Computed values

When MgCr2O4 (magnesium chromite) in Fd-3m, #227 is calculated with rev-vdW-DF2, the computed least direct gap is 1.72 eV. In experiments on MgCr2O4 (Fd-3m), the optical gap is 1.95 eV (nanostructure, diffuse reflectance).
When interstitial H in PdSO4 in C2/c is calculated with HSE06, the transition level above valence band (+1/0) is 2.17 eV, the transition level below conduction band (+1/0) is 0.98 eV, the transition level above valence band (0/-1) is 2.76 eV and the transition level below conduction band (0/-1) is 0.39 eV.
When the nickel palladium fluoride NiPdF6 in R-3, #148 (temperature: 300, grain: 20, mass of: F, mass: 76.0) is calculated with Boltzmann equation in the hybrid HSE06, with F's mass set to 76 (remark: without scattering by spins), the lattice thermal conductivity along b at 300 K by the Boltzmann equation in HSE06, with one element's mass changed is 4.23 W/(m K), the lattice thermal conductivity along c at 300 K by the Boltzmann equation in HSE06, with one element's mass changed is 6.00 W/(m K) and the mean lattice thermal conductivity in grains of 20 nm at 300 K by the Boltzmann equation in HSE06, with one element's mass changed is 2.10 W/(m K).
When intermetallic La8Ag2Al in C2/m, #12 is calculated with r²SCAN, the volume is 32 Å³ per atom.
When intermetallic MnCoNiTl in F-43m, #216 is calculated with r²SCAN, the magnetic moment is 1.4 μB per atom.
We ran r2SCAN+rVV10 on MgTe (magnesium telluride) in P42/mnm, #136 and found that its highest phonon frequency is 308 cm-1, its highest longitudinal phonon frequency at gamma is 308 cm-1, its mean phonon frequency is 158 cm-1, its Debye temperature of the mean phonon frequency is 302 K, its widest phonon gap is 57 cm-1 and its zero point energy is 29.3 meV/atom. When MgTe (phase not stated) is measured, the zone-centre LO phonon is 292 cm⁻¹ (300 K, Raman spectroscopy).
We ran r²SCAN on the random-alloy phase of BN0.969As0.031 in F-43m, #216 and found that its formation energy is -1.2 eV per atom.
We ran r²SCAN on Y3Au4Ge2Si2 in Immm and found that its states at the Fermi level per eV per atom of its element (Y 4d) is 0.28, its states at the Fermi level per eV per atom of its element (Au 5d) is 0.062, its states at the Fermi level per eV per atom of its element (Ge 4s) is 0.008, its states at the Fermi level per eV per atom of its element (Ge 4p) is 0.075 and its states at the Fermi level per eV per atom of its element (Si 3p) is 0.18.